DFT results

[r2SCAN+rVV10] BaYSe2 (R-3m): ρλ along the worst axis = 21.3 ×10⁻¹⁶ Ω m²
[r2SCAN+SOC] Ga4Zr8CN3 (P-3m1), Ga_Zr⁰ center (site 3 of 4), 48-atom cell: density of states N(E) averaged over approximately E_F ± 0.4 eV = 0.338 states/eV per atom
[r2SCAN and HSE06] Li6Zr6HCl18 (P1): maximum longitudinal piezoelectric stress coefficient = 0.22 C/m2, absolute hydrostatic piezoelectric constant d_h = 0.7 pC/N, effective g_33 along the optimum direction = 117 mV m/N, maximum e_31,f = 0.33 C/m2, energy-harvesting figure of merit FOM_max = 1.2 GPa
[PET-OMAD-S (machine-learned potential)] Ru6ZrP4 (P-6m2): elastic stiffness c44 = 77.57 GPa, isotropic Poisson ratio (VRH) = 0.326, longitudinal sound velocity v_l (polycrystalline) = 6.420 km/s, transverse wave speed c_T in a polycrystalline solid = 3.260 km/s, elastic Debye temperature θ_D = 457.5 K
[r2SCAN] Mn6O (P-31m): unit-cell parameter a = 4.533 Å, cell length c = 3.913 Å, mass density = 8.243 g/cm3, ⟨d_NN⟩ = 1.946 Å, shortest center-to-vertex distance in the O coordination polyhedron = 1.946 Å, largest O–ligand distance in the first coordination shell = 1.946 Å
[HSE06] melt-quenched amorphous O66.67Sn33.33, W_Sn center, mean over sites (remark: this method failed its lab check; a learned potential made the glass; often metastable): transition level ε(2+/+) measured from the VBM = 2.76 eV, transition level ε(2+/+) measured down from the CBM = -0.50 eV
[r2SCAN] IrAgTeO6 (P-31c): F_vib(50 K) = 64 meV per atom, F_vib(100 K) = 62 meV per atom, F_vib(200 K) = 51 meV per atom, F_vib(298 K) = 32 meV per atom, F_vib(600 K) = -61 meV per atom, F_vib(1000 K) = -240 meV per atom
[r2SCAN] BiSrO2Cl (Cmcm): C44 = 15.6 GPa, C55 = 23.3 GPa, C66 = 4.3 GPa
[r2SCAN] NbCrO4 (I4_1md): bulk modulus B_0 = 225 GPa; vs experiment: NbCrO4 (alloy, P42/mnm): bulk modulus = 180 GPa
[HSE06] GdTlCs2F6 (Fm-3m): theoretical bandgap = 5.87 eV
[PBEsol+U] PdCuLa2O6 (P2_1/c): low-frequency dielectric constant = 23.1
[PET-OMat-S (machine-learned potential)] Mg2Zn2S3Te (Amm2), at 2 GPa (remark: without LO-TO splitting): ω_max(Γ) = 389 cm-1
[r2SCAN] ordered BeSn0.5Si0.5P2 (I-4): Pugh ratio (K/G) = 1.39, longitudinal sound velocity = 7.25 km/s, transverse speed of sound = 4.39 km/s, average sound speed v_avg = 4.86 km/s, θ_D = 549 K, minimum lattice thermal conductivity κ_min = 1.3 W/mK
[r2SCAN] Be4PtPdB4 (Pmmm): formation energy per atom = -0.16 eV per atom
[r2SCAN with HSE06 band edges] AgBaSF (P4/nmm), Ag_Ba center: transition level ε(0/-) measured from the VBM = 0.07 eV, transition level ε(0/-) measured down from the CBM = 2.45 eV
[r2SCAN] (0001)-oriented Mg4NaAs3 surface (R-3m): surface IP = 3.18 eV
[PET-MAD-S 1.6 (machine-learned potential)] TaHf7 (I4/mmm) (remark: doubtful: the cells may differ in a second way, such as a distortion that only some of them made, so their differences needn't come from the stated change): formation energy per atom = 0.17 eV per atom
[r2SCAN] Al2Ni9V (P4/mmm): absorption cross section per unit volume of a small sphere in water from 400 to 700 nm = 12 μm²/μm³, absorption cross section per unit volume of a small sphere in water from 700 to 1350 nm = 2.3 μm²/μm³
[r2SCAN] wurtzite ZnO, (Na_Zn–S_O) defect complex (remark: Na_Zn–S_O(+5) can rearrange into a lower defect; the host may rearrange around Na_Zn–S_O(+5); Na_Zn–S_O(+5) may not be converged): metastable transition level ε(5+/4+) measured from the VBM = -0.09 eV
[r2SCAN] AlK2F5 (P4/mmm): K 3p orbital occupancy per atom = 6.0, K 3p-band center vs. VBM (occupied states) = -9.61 eV, Al 3p orbital occupancy per atom = 0.5, Al 3p-band center vs. VBM (occupied states) = -3.27 eV, F 2p orbital occupancy per atom = 5.7, F 2p-band center vs. VBM (occupied states) = -1.55 eV
[r2SCAN] GaRuSc (P-62m): formation energy per atom = -0.67 eV per atom
[r2SCAN] Sn4Ag2Sc3 (C2/m): absorption cross section per unit volume of a small sphere in water from 400 to 700 nm = 16 μm²/μm³, absorption cross section per unit volume of a small sphere in water from 700 to 1350 nm = 5.1 μm²/μm³
[r2SCAN+U] VTi2AlO6 (P1): C11 = 346 GPa, C12 = 166 GPa, C13 = 153 GPa, C22 = 339 GPa, C23 = 143 GPa, C33 = 332 GPa
[r2SCAN] amorphous Si32Te63Se5 (remark: a learned potential made the glass): ε_s = 12.045